Simulation summary

formula	symmetry	system	theory	remark	result	expt.
HfNiRhZn	I$\bar{4}$m2, tetragonal	-	r²SCAN	-	wavelength of the dip in reflectivity 500 nm; reflectivity at the dip wavelength 45 %	-
CsSmSiS4	P212121	Cs on Sm's site	r²SCAN+rVV10 with HSE06 band edges	-	zero-phonon transition energy for electron capture by the q = -1 defect 2.25 eV; d$_{FC}$ (electron capture, initial charge state -1) 0.81 eV; mean energy of the phonons coupled to electron capture by a center of charge -1 32 meV; HR factor S, lower limit (e⁻ capture, charge state -1) 25.5; classical CC-diagram barrier to nonradiative electron trapping by a defect of charge -1 0.64 eV; PL peak position for radiative electron capture by the -1 charge state 1.44 eV	-
Mn$_3$Ni$_2$RhAs$_3$	Amm2, orthorhombic	-	r²SCAN	-	unscreened plasma frequency 2.23 eV; rms electron group velocity at E$_F$ 2.70 ×10⁵ m/s; ρλ 28.9 ×10⁻¹⁶ Ω m²; smallest principal plasma frequency 2.19 eV; largest intraband plasma frequency 2.26 eV; ρλ product along the best axis 28.2 ×10⁻¹⁶ Ω m²	-
Rh(111) on BaWO4(101) (scheelite structure)	-	-	r²SCAN+rVV10	this method failed a lab check: a work of adhesion's change between two substrates	work of separation W$_{sep}$ 0.710 J/m2; effective work of adhesion min(W$_{sep}$, 2γ_metal) 0.714 J/m2; Young contact angle θ$_Y$ 137 deg	-
MgHfWO$_6$	P4$_2$nm, tetragonal	-	r²SCAN	-	spin-orbit-corrected cohesive energy E$_{coh}$ 6.56 eV/atom	-
AlWO$_4$	C2/m, monoclinic	-	r²SCAN	-	energy above the convex hull 0.0 meV/atom; cohesive energy of the solid 6.53 eV/atom; theoretical density 7.69 g/cm3; energy of formation including the spin-orbit interaction -2.697 eV/atom	density 7.69 g/cm³ (single crystal)
cubic perovskite RbHgF$_3$	-	free holes	r²SCAN with spin–orbit coupling	The undoped crystal's own electrons and holes change the coefficient by 10 μV/K or more up to 10¹⁸ per cm³ at 900 K, and the second set's often at heavier doping and lower temperature too. Those values hang on the gap, and on giving electrons and holes the same relaxation time. r2SCAN usually makes a gap too narrow. HSE06 gives these bands a gap of 2.21 eV	thermopower at 900 K for a doping level of 1e+18 cm⁻³ 561 μV K⁻¹; thermopower at 900 K for a doping level of 1e+19 cm⁻³ 569 μV K⁻¹; thermopower at 900 K for a doping level of 1e+20 cm⁻³ 373 μV K⁻¹; thermopower at 900 K for a doping level of 1e+21 cm⁻³ 175 μV K⁻¹	-
β-SiC	-	-	r²SCAN	-	Raman shift of the strongest line 799 cm-1; percent area of the most intense Raman band 100; Raman efficiency dS/dΩ of the most intense line 91 ×10⁻⁹ per cm per sr; total Raman scattering efficiency 91 ×10⁻⁹ per cm per sr; Tr(ε$_∞$)/3 6.52	electronic permittivity 6.52
LiY$_7$Cu$_{16}$O$_{32}$	P1, triclinic	-	HSE	-	calculated band gap E$_g$ 1.7 eV	-
C$_{14}$H$_{12}$Br$_2$N$_2$Pb	C2/c, monoclinic	-	HSE	-	calculated min. direct gap 3.15 eV; calculated band gap including spin-orbit coupling 3.08 eV; calculated spin-orbit-corrected direct band-gap energy 3.08 eV	-
La$_3$ZnGa$_2$	P$\bar{3}$m1, trigonal	-	r²SCAN	-	total magnetic moment per atom 0.0 μB/atom	-
Ba2ZrTiO6	Fm-3m	O 1s core level	HSE	-	binding energy relative to the valence band maximum 526.14 eV	-
CsTl2NbO4	Pmn21	-	r²SCAN+rVV10	-	formation enthalpy -1.9 eV/atom	-
Rh$_2$In$_3$	P$\bar{3}$m1, trigonal	-	r²SCAN	-	energy width ΔE of the hyperbolic window 0.00 eV; ⟨ε$_2$^inter⟩ (800–2500 nm) 19	-
Ba$_2$WS$_5$	I4mm, tetragonal	-	HSE	-	calculated min. direct gap 1.50 eV; calculated band gap including spin-orbit coupling 1.20 eV; calculated spin-orbit-corrected direct band-gap energy 1.51 eV	-
GdFeO3-type BiMnO$_3$	-	-	Meep, on r²SCAN	-	wire-grid polarizer extinction ratio at 365 nm 6.4 dB; transmission of the wire grid at 365 nm 86 %	-
LiSi$_2$N$_3$	Cmc2$_1$, orthorhombic	silicon-on-nitrogen antisite (Si$_{N}$), site 4a at 0 0.23 0.57	r²SCAN with HSE06 band edges	further charges may be stable	trap level E$_t$ − E$_v$ (0/−1) 3.51 eV; trap depth E$_c$ − E$_t$ (0/−1) 3.00 eV	-
(111) cubic double perovskite MoFeSr₂O₆ surface	-	terminated by half a layer of Fe over SrO₃	r²SCAN	-	electron work function 3.2 eV	-
ZnMn2F6	Pnnm	-	r²SCAN+U	-	second-order elastic constant C$_{11}$ 47.9 GPa; second-order elastic constant C$_{12}$ 44.9 GPa; second-order elastic constant C$_{13}$ 52.5 GPa; second-order elastic constant C$_{22}$ 133 GPa; second-order elastic constant C$_{23}$ 56.8 GPa; second-order elastic constant C$_{33}$ 109 GPa	-
HfTi$_3$N(001) slab	Pmn2$_1$, orthorhombic	top layer a half layer of N, then HfTi$_3$	r²SCAN	-	average surface energy of the two slab faces 2.47 J/m2; average tensile surface stress (τ$_{11}$ + τ$_{22}$)/2 1.1 N/m	-
CaGeF$_6$	Fm$\bar{3}$m, cubic	-	HSE	-	calculated band gap E$_g$ 8.8 eV	-
Ba2GeS4	Pnma	(101) surface, ending in 2 S over Ba, S and Ge, from the bulk band edges	r²SCAN+rVV10	-	E$_{vac}$ − E$_{CBM}$ 2.4 eV	-
La3Rh4Sn4	I-43m	-	r²SCAN	-	density of states at the Fermi energy 0.45 per eV per atom	-
chalcopyrite ZnSnP$_2$	I$\bar{4}$2d, tetragonal	aluminum incorporated on the tin sublattice (Al$_{Sn}$), in the growth that favours it most	r²SCAN with HSE06 band edges	-	formation energy at the VBM for charge state 0 0.78 eV; formation energy at the VBM for charge state -1 0.82 eV	-